## monoclinic BaMnP2O8 (space group C2/m)
r²SCAN+U results
vibrational entropy (50 K): 17 J/(mol K)
vibrational entropy (100 K): 53 J/(mol K)
vibrational entropy (200 K): 132 J/(mol K)
vibrational entropy (298 K): 202 J/(mol K)
vibrational entropy (600 K): 362 J/(mol K)
vibrational entropy (1000 K): 502 J/(mol K)

## trigonal Nb3Cl8 (space group P-3m1)
r²SCAN+rVV10 results
vibrational entropy (50 K): 24 J/(mol K)
vibrational entropy (100 K): 85 J/(mol K)
vibrational entropy (200 K): 210 J/(mol K)
vibrational entropy (298 K): 305 J/(mol K)
vibrational entropy (600 K): 485 J/(mol K)
vibrational entropy (1000 K): 624 J/(mol K)

## monoclinic Ba2GeTe5 (space group Cm)
r²SCAN+rVV10 results
vibrational entropy (50 K): 98.4 J/(mol K)
vibrational entropy (100 K): 201.6 J/(mol K)
vibrational entropy (200 K): 327.2 J/(mol K)
vibrational entropy (298 K): 404.0 J/(mol K)
vibrational entropy (600 K): 541.6 J/(mol K)
vibrational entropy (1000 K): 643.2 J/(mol K)

## monoclinic BiLu3O3 (space group C2/m)
r2SCAN meta-GGA results
vibrational entropy (50 K): 31.5 J/(mol K)
vibrational entropy (100 K): 82.6 J/(mol K)
vibrational entropy (200 K): 161.7 J/(mol K)
vibrational entropy (298 K): 219.1 J/(mol K)
vibrational entropy (600 K): 332.5 J/(mol K)
vibrational entropy (1000 K): 419.3 J/(mol K)

## Sc3As2S (space group Immm)
r2SCAN meta-GGA results
vibrational entropy (50 K): 9.0 J/(mol K)
vibrational entropy (100 K): 44.4 J/(mol K)
vibrational entropy (200 K): 117.6 J/(mol K)
vibrational entropy (298 K): 170.4 J/(mol K)
vibrational entropy (600 K): 270.6 J/(mol K)
vibrational entropy (1000 K): 345.6 J/(mol K)

## rhombohedral MnTiB2O6 (space group R-3)
r²SCAN+U results
vibrational entropy (50 K): 4 J/(mol K)
vibrational entropy (100 K): 25 J/(mol K)
vibrational entropy (200 K): 83 J/(mol K)
vibrational entropy (298 K): 137 J/(mol K)
vibrational entropy (600 K): 268 J/(mol K)
vibrational entropy (1000 K): 382 J/(mol K)

## tetragonal Sn2Ru (space group I4/mcm)
r2SCAN meta-GGA results
vibrational entropy (50 K): 14.7 J/(mol K)
vibrational entropy (100 K): 45.6 J/(mol K)
vibrational entropy (200 K): 90.0 J/(mol K)
vibrational entropy (298 K): 118.2 J/(mol K)
vibrational entropy (600 K): 169.8 J/(mol K)
vibrational entropy (1000 K): 207.6 J/(mol K)

## orthorhombic MnMgBaTe3 (space group Cmcm)
r²SCAN+rVV10 results
vibrational entropy (50 K): 48.6 J/(mol K)
vibrational entropy (100 K): 116.4 J/(mol K)
vibrational entropy (200 K): 207.6 J/(mol K)
vibrational entropy (298 K): 264.6 J/(mol K)
vibrational entropy (600 K): 367.8 J/(mol K)
vibrational entropy (1000 K): 443.4 J/(mol K)

## BaSe (space group Pm-3m)
r²SCAN+rVV10 results
vibrational entropy (50 K): 19.0 J/(mol K)
vibrational entropy (100 K): 44.6 J/(mol K)
vibrational entropy (200 K): 76.4 J/(mol K)
vibrational entropy (298 K): 95.8 J/(mol K)
vibrational entropy (600 K): 130.2 J/(mol K)
vibrational entropy (1000 K): 155.6 J/(mol K)
measured: BaSe (B1, Fm-3m): standard entropy = 90.8 J/(mol K) (298.15 K)

## trigonal Ru2SrO6 (space group P-31m)
r2SCAN meta-GGA results
vibrational entropy (50 K): 14.4 J/(mol K)
vibrational entropy (100 K): 46.8 J/(mol K)
vibrational entropy (200 K): 117.0 J/(mol K)
vibrational entropy (298 K): 177.3 J/(mol K)
vibrational entropy (600 K): 312.3 J/(mol K)
vibrational entropy (1000 K): 421.2 J/(mol K)

## cubic TcC3O3Cl (space group I-43m)
r²SCAN+rVV10 results
vibrational entropy (50 K): 23.2 J/(mol K)
vibrational entropy (100 K): 63.2 J/(mol K)
vibrational entropy (200 K): 128.0 J/(mol K)
vibrational entropy (298 K): 179.2 J/(mol K)
vibrational entropy (600 K): 287.2 J/(mol K)
vibrational entropy (1000 K): 376.8 J/(mol K)

## tetragonal CrCu2Te4 (space group I-42m)
r²SCAN+rVV10 results
vibrational entropy (50 K): 58.8 J/(mol K)
vibrational entropy (100 K): 130.9 J/(mol K)
vibrational entropy (200 K): 231.0 J/(mol K)
vibrational entropy (298 K): 296.8 J/(mol K)
vibrational entropy (600 K): 415.8 J/(mol K)
vibrational entropy (1000 K): 504.7 J/(mol K)

## trigonal Ga2InF9 (space group P321)
r2SCAN meta-GGA results
vibrational entropy (50 K): 19 J/(mol K)
vibrational entropy (100 K): 72 J/(mol K)
vibrational entropy (200 K): 182 J/(mol K)
vibrational entropy (298 K): 274 J/(mol K)
vibrational entropy (600 K): 461 J/(mol K)
vibrational entropy (1000 K): 608 J/(mol K)

## triclinic CuB2S4O16 (space group P-1)
r2SCAN meta-GGA results
vibrational entropy (50 K): 32 J/(mol K)
vibrational entropy (100 K): 94 J/(mol K)
vibrational entropy (200 K): 221 J/(mol K)
vibrational entropy (298 K): 336 J/(mol K)
vibrational entropy (600 K): 619 J/(mol K)
vibrational entropy (1000 K): 876 J/(mol K)

## In2AlP3 (space group I-4m2)
r2SCAN meta-GGA results
vibrational entropy (50 K): 18.6 J/(mol K)
vibrational entropy (100 K): 53.4 J/(mol K)
vibrational entropy (200 K): 117.6 J/(mol K)
vibrational entropy (298 K): 166.8 J/(mol K)
vibrational entropy (600 K): 264.6 J/(mol K)
vibrational entropy (1000 K): 339.0 J/(mol K)

## AgCrF4 (space group P21/c)
r²SCAN+U results
vibrational entropy (50 K): 27.0 J/(mol K)
vibrational entropy (100 K): 60.6 J/(mol K)
vibrational entropy (200 K): 120.6 J/(mol K)
vibrational entropy (298 K): 167.4 J/(mol K)
vibrational entropy (600 K): 262.2 J/(mol K)
vibrational entropy (1000 K): 336.6 J/(mol K)

## orthorhombic CuErS2 (space group Pnma)
r2SCAN meta-GGA results
vibrational entropy (50 K): 18.0 J/(mol K)
vibrational entropy (100 K): 50.0 J/(mol K)
vibrational entropy (200 K): 101.2 J/(mol K)
vibrational entropy (298 K): 136.8 J/(mol K)
vibrational entropy (600 K): 203.6 J/(mol K)
vibrational entropy (1000 K): 254.0 J/(mol K)

## PrCrGe3 (space group P63/mmc)
r2SCAN meta-GGA results
vibrational entropy (50 K): 19.0 J/(mol K)
vibrational entropy (100 K): 62.0 J/(mol K)
vibrational entropy (200 K): 131.0 J/(mol K)
vibrational entropy (298 K): 177.0 J/(mol K)
vibrational entropy (600 K): 261.5 J/(mol K)
vibrational entropy (1000 K): 325.0 J/(mol K)

## monoclinic Ta2Ca3O8 (space group C2/c)
r2SCAN meta-GGA results
vibrational entropy (50 K): 21 J/(mol K)
vibrational entropy (100 K): 70 J/(mol K)
vibrational entropy (200 K): 177 J/(mol K)
vibrational entropy (298 K): 266 J/(mol K)
vibrational entropy (600 K): 463 J/(mol K)
vibrational entropy (1000 K): 620 J/(mol K)

## SrSiN2 (space group P21/c)
r2SCAN meta-GGA results
vibrational entropy (50 K): 6.0 J/(mol K)
vibrational entropy (100 K): 20.8 J/(mol K)
vibrational entropy (200 K): 49.2 J/(mol K)
vibrational entropy (298 K): 73.6 J/(mol K)
vibrational entropy (600 K): 128.8 J/(mol K)
vibrational entropy (1000 K): 176.0 J/(mol K)

## monoclinic RhCuCa3O6 (space group C2/c)
r2SCAN meta-GGA results
vibrational entropy (50 K): 10 J/(mol K)
vibrational entropy (100 K): 50 J/(mol K)
vibrational entropy (200 K): 145 J/(mol K)
vibrational entropy (298 K): 227 J/(mol K)
vibrational entropy (600 K): 396 J/(mol K)
vibrational entropy (1000 K): 531 J/(mol K)

## Rb2SnSbH (space group P21/m)
r²SCAN+rVV10 results
vibrational entropy (50 K): 50.5 J/(mol K)
vibrational entropy (100 K): 105.0 J/(mol K)
vibrational entropy (200 K): 171.0 J/(mol K)
vibrational entropy (298 K): 213.0 J/(mol K)
vibrational entropy (600 K): 292.0 J/(mol K)
vibrational entropy (1000 K): 353.0 J/(mol K)

## tetragonal MgKP (space group P4/nmm)
r2SCAN meta-GGA results
vibrational entropy (50 K): 7.5 J/(mol K)
vibrational entropy (100 K): 27.6 J/(mol K)
vibrational entropy (200 K): 64.8 J/(mol K)
vibrational entropy (298 K): 90.9 J/(mol K)
vibrational entropy (600 K): 141.0 J/(mol K)
vibrational entropy (1000 K): 178.8 J/(mol K)

## CaAgTeF (space group P4/nmm)
r2SCAN meta-GGA results
vibrational entropy (50 K): 23.2 J/(mol K)
vibrational entropy (100 K): 61.2 J/(mol K)
vibrational entropy (200 K): 117.6 J/(mol K)
vibrational entropy (298 K): 154.4 J/(mol K)
vibrational entropy (600 K): 222.4 J/(mol K)
vibrational entropy (1000 K): 273.2 J/(mol K)

## rhombohedral Nb4Ti2Ba7O21 (space group R-3m)
r2SCAN meta-GGA results
vibrational entropy (50 K): 61 J/(mol K)
vibrational entropy (100 K): 218 J/(mol K)
vibrational entropy (200 K): 527 J/(mol K)
vibrational entropy (298 K): 779 J/(mol K)
vibrational entropy (600 K): 1302 J/(mol K)
vibrational entropy (1000 K): 1717 J/(mol K)

## painite (CaAl9ZrO18B)
r2SCAN meta-GGA results
vibrational entropy (50 K): 9 J/(mol K)
vibrational entropy (100 K): 48 J/(mol K)
vibrational entropy (200 K): 192 J/(mol K)
vibrational entropy (298 K): 354 J/(mol K)
vibrational entropy (600 K): 759 J/(mol K)
vibrational entropy (1000 K): 1113 J/(mol K)

## monoclinic LuYO4 (space group Cm)
r2SCAN meta-GGA results
vibrational entropy (50 K): 6.6 J/(mol K)
vibrational entropy (100 K): 27.0 J/(mol K)
vibrational entropy (200 K): 75.0 J/(mol K)
vibrational entropy (298 K): 117.6 J/(mol K)
vibrational entropy (600 K): 208.8 J/(mol K)
vibrational entropy (1000 K): 282.0 J/(mol K)

## Bi4GeTe7 (space group P-3m1)
r²SCAN+rVV10 results
vibrational entropy (50 K): 130 J/(mol K)
vibrational entropy (100 K): 289 J/(mol K)
vibrational entropy (200 K): 482 J/(mol K)
vibrational entropy (298 K): 599 J/(mol K)
vibrational entropy (600 K): 806 J/(mol K)
vibrational entropy (1000 K): 960 J/(mol K)
measured: standard entropy = 611 J/(mol K) (polycrystal, 298 K, EMF of concentration cells)

## trigonal RhMgF6 (space group P312)
r2SCAN meta-GGA results
vibrational entropy (50 K): 10.4 J/(mol K)
vibrational entropy (100 K): 40.8 J/(mol K)
vibrational entropy (200 K): 111.2 J/(mol K)
vibrational entropy (298 K): 171.2 J/(mol K)
vibrational entropy (600 K): 295.2 J/(mol K)
vibrational entropy (1000 K): 393.6 J/(mol K)

## monoclinic VSiO3 (space group C2/c)
r²SCAN+U results
vibrational entropy (50 K): 2.0 J/(mol K)
vibrational entropy (100 K): 11.5 J/(mol K)
vibrational entropy (200 K): 40.5 J/(mol K)
vibrational entropy (298 K): 69.0 J/(mol K)
vibrational entropy (600 K): 137.0 J/(mol K)
vibrational entropy (1000 K): 195.5 J/(mol K)

## orthorhombic Sc3BO6 (space group Cmc21)
r2SCAN meta-GGA results
vibrational entropy (50 K): 3 J/(mol K)
vibrational entropy (100 K): 22 J/(mol K)
vibrational entropy (200 K): 80 J/(mol K)
vibrational entropy (298 K): 138 J/(mol K)
vibrational entropy (600 K): 278 J/(mol K)
vibrational entropy (1000 K): 396 J/(mol K)

## monoclinic ordered Sr0.5Ca0.5O2 (space group C2)
r2SCAN meta-GGA results
vibrational entropy (50 K): 3.3 J/(mol K)
vibrational entropy (100 K): 15.6 J/(mol K)
vibrational entropy (200 K): 44.1 J/(mol K)
vibrational entropy (298 K): 66.9 J/(mol K)
vibrational entropy (600 K): 113.4 J/(mol K)
vibrational entropy (1000 K): 150.0 J/(mol K)